## FeNi3 (I4/mmm)
DFT-LDA results
DOS near EF (about ±0.2 eV): 1.060 states/eV per atom
average band velocity magnitude at EF: 2.292 10⁵ m/s
DOS spin polarization near EF: -64.71 %
maximum atom-resolved spin moment: 2.669 μ_B
lab value: FeNi3 (Pm-3m): ordered moment 2.97 μB (for Fe, neutron diffraction)

## Cd2Hg2Se2STe (Pm)
r2SCAN meta-GGA results
average volume per atom: 29.7 Å³ per atom